DFT results

HfVN2 [No. 160] | PET-OMat-S (machine-learned potential) | bulk modulus B_0: 176 GPa
rock-salt AgCl [Fm-3m], (110) surface, 15.4 Å film | r2SCAN | surface ionization energy: 5.86 eV; vs experiment: AgCl (Fm-3m): surface ionisation energy = 6 eV (photoemission threshold)
CsCl-type MgPd, (001)-plane biaxial strain: +1% | PBEsol | D(E) averaged from about 0.2 eV below to about 0.2 eV above E_F: 0.368 states/eV per atom | Drude plasma energy ħω_p averaged over directions: 7.369 eV | in-plane Drude plasma frequency: 7.988 eV | unscreened plasma frequency along c: 5.942 eV | directionally averaged resistivity–mean free path product: 9.332 10⁻¹⁶ Ω m² | product of resistivity and electron mean free path in the ab plane: 7.941 10⁻¹⁶ Ω m²
Co3AuN [Pm-3m] | r2SCAN | average volume per atom: 11.2 Å³/atom
sodium trifluoroberyllate [No. 20] | r2SCAN, of the electrons alone, at long wavelengths | linear birefringence: 0.004 | optical index n: 1.363
V5F12 [No. 5] | r2SCAN+U | energy relative to competing phases: 25 meV per atom
Mg3NF3 [No. 221], (111)-plane biaxial strain: -1.2% | HSE06@PBE | theoretical direct gap E_g,dir: 5.338 eV
Zr3B4N [No. 166] | r2SCAN | theoretical density: 6.39 g/cm^3 | energy relative to competing phases: 30 meV per atom | atomization energy per atom: 7.08 eV per atom | DOS at the Fermi level: 0.20 per eV per atom
phosphorus trioxide [No. 11] | r2SCAN+D4 | theoretical density: 2.42 g/cm^3 | energy relative to competing phases: 193 meV per atom; vs experiment: density = 2.135 g/cm³ (294 K, dilatometry)
Sr2GaNbO6 [No. 87] | r2SCAN (remark: without LO-TO splitting) | highest optical phonon frequency at Γ: 835 1/cm
α-LiAlO2 [R-3m], at 1.5 GPa | PBEsol | lowest optical-branch frequency at the BZ center (negative for an imaginary mode): 260.5 1/cm | directionally averaged lattice thermal conductivity κ_L at 300 K: 25.19 W m⁻¹ K⁻¹ | lattice thermal conductivity perpendicular to the c axis at 300 K: 32.43 W m⁻¹ K⁻¹ | c-axis κ_lat at 300 K: 10.70 W m⁻¹ K⁻¹ | mean phonon thermal conductivity κ_ph at 300 K, excluding phonon-isotope scattering: 26.25 W m⁻¹ K⁻¹; vs experiment: LiAlO2 (P41212) at ambient pressure: thermal conductivity = 13.5 W/(m K) (300 K, experimental value quoted from Ortiz et al.)
RbI5 [No. 9] | r2SCAN+rVV10 | total magnetic moment per atom: 0.00 μ_B/atom
K3Mn2Sb3O12 [No. 1] | r2SCAN+U | theoretical density: 4.25 g/cm^3 | energy relative to competing phases: 46 meV per atom
TiCrMn [No. 91] | PBE | theoretical density: 6.58 g/cm^3 | energy relative to competing phases: -6 meV per atom | atomization energy per atom: 4.63 eV per atom | DOS at the Fermi level: 1.00 per eV per atom
Hf2ZrTiN4Br4 [No. 42], two-dimensional (2D) nanosheet, 1 monolayer | MACE-MPA-0+D3(BJ) (machine-learned potential) | cleaving energy: 0.20 J m-2
Cs2CaH4 [No. 139] | r2SCAN+rVV10 | E_f: -0.48 eV per atom